DFT results

| Crystal | Space group | Case | Functional | Remark | Result | observed |
|---|---|---|---|---|---|---|
| SrCa2VF8 | P2/m, No. 10 | - | r2SCAN+U | - | elastic constant (C11) 113 GPa; elastic constant (C12) 65.2 GPa; elastic constant (C13) 49.3 GPa; elastic constant (C22) 144 GPa; elastic constant (C23) 54.1 GPa; elastic constant (C33) 158 GPa | - |
| MgVCoRu | F-43m, No. 216 | - | DFT (r2SCAN) | - | permittivity at 633 nm (ε1) 5.2; permittivity at 633 nm (ε2) 48 | - |
| Sc3IrO | R-3c, No. 167 | - | DFT (r2SCAN) | - | site moments (Sc) 0.07 μB | - |
| SrCaMgPAs | Cmc2_1, No. 36 | at 1 GPa | hybrid DFT (HSE06) | without LO-TO splitting | top optical phonon 346 cm-1 | - |
| BCAO | R-3, No. 148 | - | hybrid DFT (HSE06) | - | sizes of the largest moments within atomic spheres (Co) 2.63 μB | ordered moment 2.5 μB (single crystal, for Co, 1.8 K, VSM) |
| HfPd8Al2 | Immm, No. 71 | - | DFT (r2SCAN) | - | plasma frequency 4.32 eV; rms Fermi velocity 5.65 ×10⁵ m/s; resistivity times mean free path 16.4 ×10⁻¹⁶ Ω m²; lowest plasma frequency 3.89 eV; highest plasma frequency 4.71 eV; resistivity times mean free path along best axis 14.2 ×10⁻¹⁶ Ω m² | - |
| Y3Rh2Ga | P4/mmm, No. 123 | - | DFT (r2SCAN) | - | absorption of a small sphere in water (400 to 700 nm) 20 μm²/μm³; absorption of a small sphere in water (700 to 1350 nm) 5.8 μm²/μm³ | - |
| GaSnMoO6 | P42nm | at 600 K | r2SCAN+U | - | frequency below which heat is carried in 100 nm grains (50%) 106 cm-1; frequency below which heat is carried in 100 nm grains (90%) 263 cm-1 | - |
| Ca2AlNbO6 | I4/m, No. 87 | on the lattice of Sr2AlNbO6 | Hartree-Fock | - | lowest optical phonon at the zone centre (negative if imaginary) -97.61 cm⁻¹ | - |
| HfCoNiGa | F-43m | - | DFT (r2SCAN) | - | sizes of spin moments (with spin-orbit coupling, Co) 1.46 μB; sizes of spin moments (with spin-orbit coupling, Ni) 0.60 μB; net spin moment (with spin-orbit coupling) 1.98 μB per formula unit | - |
| cesium dibromoiodide | R-3m, No. 166 | - | r2SCAN+rVV10 shifted to the HSE06 gap | - | calculated onset above band gap 0.35 eV; onset of direct absorption at 10 per μm 3.56 eV; direct absorption at 589 nm 0.00 per μm; efficiency of an ideal solar cell 0.5 μm thick by direct absorption 1.0 % | - |
| HfCo5B2 | Immm, No. 71 | - | DFT (r2SCAN) | - | mean Bader charge (Hf) 1.78 e; mean Bader charge (Co) -0.08 e; mean Bader charge (B) -0.69 e | - |
| Mn2PtAl | P4/mmm, No. 123 | - | DFT (r2SCAN) | - | density 9.57 g/cm³; energy above competing phases -9 meV/atom; cohesive energy 4.57 eV/atom; states at Fermi level 0.43 per eV per atom | - |
| RbSrI2Br | P4/mmm, No. 123 | - | r2SCAN+rVV10 | - | mean electron mass 0.39 m_e | - |
| CaLaY2 | R-3m, No. 166 | - | DFT (r2SCAN) | - | states at the Fermi level per eV per atom of its element (Ca 3d) 0.58; states at the Fermi level per eV per atom of its element (La 5d) 1.02; states at the Fermi level per eV per atom of its element (La 4f) 0.15; states at the Fermi level per eV per atom of its element (Y 4d) 1.38 | - |
| BaPdPtSn2 | I-4m2, No. 119 | - | DFT (r2SCAN) | - | density 8.84 g/cm³ | - |
| BaPtAuAl5 | Imm2, No. 44 | - | DFT (r2SCAN) | - | states at the Fermi level per eV per atom of its element (Ba 5d) 0.27; states at the Fermi level per eV per atom of its element (Pt 5d) 0.16; states at the Fermi level per eV per atom of its element (Au 5d) 0.064; states at the Fermi level per eV per atom of its element (Al 3p) 0.23 | - |
| NaScBr3 | P-1, No. 2 | - | r2SCAN+rVV10 | - | distance to the next valence band of its spin 0.02 eV | - |
| barium hexatitanate | P-1, No. 2 | - | DFT (r2SCAN) | - | nearest neighbours (Ti–O) 1.80 Å; nearest neighbours (Ba–O) 2.81 Å | - |
| Li3MnU2Se6 | C2/m, No. 12 | - | DFT (r2SCAN) | - | energy of formation -1.44 eV/atom | - |
| Ni5PdAl6 | Cmmm, No. 65 | - | DFT (r2SCAN) | - | reflectance (450 nm) 46 %; reflectance (550 nm) 33 %; reflectance (633 nm) 32 %; reflectance (650 nm) 35 % | - |
| (111)-oriented ordered Sr0.5Ca0.5F2 surface | Cmc2_1, No. 36 | - | r2SCAN+rVV10 | - | surface energy 0.55 J/m2 | - |
| cubic SrMnO3(110) grown on TiO2(100) (P4_2/mnm) | - | - | r2SCAN+rVV10 | - | work of separation 1.83 J/m²; shortest distance across 1.83 Å; interface dipole -1.04 eV | - |
| Fr2BaP2O6 | R-3m, No. 166 | - | DFT (r2SCAN) | - | calculated least direct gap 5.26 eV; calculated band gap with spin-orbit coupling 4.93 eV; calculated least direct gap with spin-orbit coupling 5.25 eV | - |